| Compound | Symmetry | Case | Theory | Remark | Result | lab value |
|---|---|---|---|---|---|---|
| TaW3Mo4 | Pmmm | - | r²SCAN | - | ΔEf -0.08 eV atom⁻¹ | - |
| Ba4Cu2Au | C2/m | - | GGA-PBEsol | - | ΔEf -0.13 eV atom⁻¹ | - |
| Cu2TeSe3 | Cc | negative charge carriers (e⁻) | r2SCAN with spin–orbit coupling | The undoped crystal's own electrons and holes change the coefficient by 10 μV/K or more up to 10¹⁹ per cm³ at 600 K and up to 10²⁰ at 900 K, and the second set's often at heavier doping and lower temperature too. Those values hang on the gap, and on giving electrons and holes the same relaxation time. r2SCAN usually makes a gap too narrow. HSE06 gives these bands a gap of 0.97 eV | thermoelectric power (TEP) at 900 K with doping of 1e+18 per cubic centimetre -17 μV K⁻¹; thermoelectric power (TEP) at 900 K with doping of 1e+19 per cubic centimetre -105 μV K⁻¹; thermoelectric power (TEP) at 900 K with doping of 1e+20 per cubic centimetre -261 μV K⁻¹; thermoelectric power (TEP) at 900 K with doping of 1e+21 per cubic centimetre -129 μV K⁻¹ | - |
| SrHfPd2 | P4/mmm | - | HSE | - | theoretical energy band gap 0.00 eV | - |
| C9H7I2Mo | P-1 | - | r2SCAN with spin–orbit coupling | - | r2SCAN band gap with spin-orbit coupling 1.13 eV | - |
| SrYCuS3 | Pnma | - | r²SCAN | - | E(VB) − E(VB−1) 0.00 eV | - |
| LiAg2NpS4 | P2/m | 237Np nuclear gamma resonance (NGR) spectrum | r²SCAN | - | Np isomer shift relative to NpAl2 -13 mm/s | - |
| orthorhombic LiMgN | - | for T = 600 K | r²SCAN | - | 50% thermal conductivity accumulation frequency at 100 nm grain size 154 cm^-1; 90% thermal conductivity accumulation frequency at 100 nm grain size 351 cm^-1 | - |
| MnIn2SbO8 | Cmmm | - | r2SCAN+U | - | size of the In NMR quadrupolar coupling CQ 76.9 MHz; highest In NQR frequency 12.8 MHz; main component Vzz of the EFG tensor at Sb 12.3 ×10²¹ V/m²; (Vxx − Vyy)/Vzz at the Sb site 0.68; size of the Sb NMR quadrupolar coupling CQ 162 MHz; highest Sb NQR frequency 45.1 MHz | - |
| LaSc5Zn4 | P4/mmm | neutral vacant Zn site, at (0, 0, 0.41), Wyckoff 2g, in the Zn-rich regime | r²SCAN | - | formation energy E_f 1.72 eV | - |
| (10-10) YAgAl surface | P-62m | film thickness 18.6 Å | r²SCAN | - | DOS near EF (about ±0.2 eV) 0.653 states/eV per atom | - |
| Na2UO4 | Cmmm | - | r²SCAN | - | Pugh ratio (K/G) 1.59; longitudinal sound velocity 4.00 km/s; transverse sound velocity 2.34 km/s; average speed of sound 2.59 km/s; characteristic Debye temperature Θ 305 K; κL,min 0.76 W m⁻¹ K⁻¹ | - |
| KAuGe2 | P4/mmm | - | optPBE-vdW | - | frequency of the lowest Γ-point optical mode (negative values denote imaginary frequencies) -82.76 cm^-1 | - |
| Ba2PbPuO6 | Fm-3m | - | r2SCAN shifted to the HSE06 gap | - | lowest photon energy with direct absorption coefficient α_dir ≥ 10 μm⁻¹ 3.60 eV; linear absorption coefficient (direct transitions, 589 nm) 0.00 per μm; ideal solar cell efficiency η (thickness L = 0.5 μm, direct absorption) 4.5 % | - |
| Ag7TaS6 | Pc | interstitial S, in the growth that favours it most | r2SCAN with HSE06 band edges | - | defect formation energy at mid-gap 0.67 eV | - |
| GaN | P4_2/mnm | - | r²SCAN | - | ΔEf -0.60 eV atom⁻¹ | GaN (P63mc): formation enthalpy -130 kJ/mol (a quantity whose measured values have been debated) |
| Pb2CdO2Br2 | C2/m | - | r2SCAN+rVV10 | - | m* of holes at 7° from the normal to (100) 1.1 m_e; m*h,b 1.2 m_e; mh at 7° to [001] 1.4 m_e | - |
| BaLaCrTiO6 | F-43m | - | r2SCAN+U | - | number of 5p electrons per barium atom in filled states 5.9; mean energy of the filled barium 5p states measured from the valence band edge -10.76 eV; number of 5d electrons per lanthanum atom in filled states 1.1; mean energy of the filled lanthanum 5d states measured from the valence band edge -3.60 eV; number of 4f electrons per lanthanum atom in filled states 0.2; mean energy of the filled lanthanum 4f states measured from the valence band edge -2.57 eV | - |
| MgGeAl2In2Te8 | Cm | - | MACE-MPA-0 (machine-learned potential) | - | average volume per atom 31.3 Å³/atom | - |
| trigonal Hf2N2S(01-11) on top of rhombohedral MgPdF6(01-12) | - | - | r2SCAN+rVV10 | - | work of interfacial separation 1.65 J/m²; shortest interatomic distance across the interface 1.98 Å; interfacial dipole shift -2.12 eV | - |
| CaFeO(AsO4) | P2_12_12_1 | - | r2SCAN+U | - | effective mass of holes in the c direction 5.5 m_e; effective hole mass parallel to a 5.9 m_e; m*h,b 9.3 m_e | - |
| CsYGeCl6 | P312 | - | r2SCAN+rVV10 | - | average volume per atom 34.6 Å³/atom | - |
| PdScF6 | P-1 | - | r²SCAN | - | ΘCW -14 K | - |
| RuBe2 | P6_3/mmc | - | r²SCAN | - | second-order elastic constant C11 393 GPa; second-order elastic constant C12 115 GPa; second-order elastic constant C13 125 GPa; second-order elastic constant C33 383 GPa; second-order elastic constant C44 137 GPa | - |
| C2N2Se | Pbca | - | N12 | - | theoretical smallest valence-to-conduction band gap at the same k-point 3.448 eV | - |
| Cu2NiSnSe4 | C2 | - | r²SCAN | - | second-order elastic constant C46 -5.5 GPa | - |
| Ca2Ti2O5Se2 | C2/m | - | r2SCAN shifted to the HSE06 gap | - | theoretical absorption edge offset above Eg 1.34 eV; lowest photon energy with direct absorption coefficient α_dir ≥ 10 μm⁻¹ 3.72 eV; linear absorption coefficient (direct transitions, 589 nm) 0.73 per μm; ideal solar cell efficiency η (thickness L = 0.5 μm, direct absorption) 6.1 % | - |
| Fr2NiCl4 | I4/mmm | - | r2SCAN+U+rVV10 | - | ΔEf -1.72 eV atom⁻¹ | - |
| CuMgO2 | I4_1/amd | - | r2SCAN+U | - | theoretical lowest direct bandgap 2.32 eV | - |
| IrAu2Sn6 | Immm | - | r²SCAN | - | unscreened Drude plasma energy 5.47 eV; smallest principal value of unscreened ħω_p 5.21 eV; lowest plasmon frequency 13.84 eV; localised surface plasmon Q factor (−ε1/ε2) for 633 nm light 0.50; fraction of incident sunlight absorbed by an opaque specimen 34 %; luminous transmittance of a 10 nm thick film 20 % | - |
| CdGeAsP | Cc | H interstitial defect, at the allowed chemical potentials that minimize its formation energy | r2SCAN with HSE06 band edges | further charges may be stable | defect formation energy at mid-gap 1.37 eV | - |
| InNbO4 | C2/m | - | BEEF-vdW | doubtful: it includes the strain energy of another functional's geometry | ΔEf -2.27 eV atom⁻¹ | - |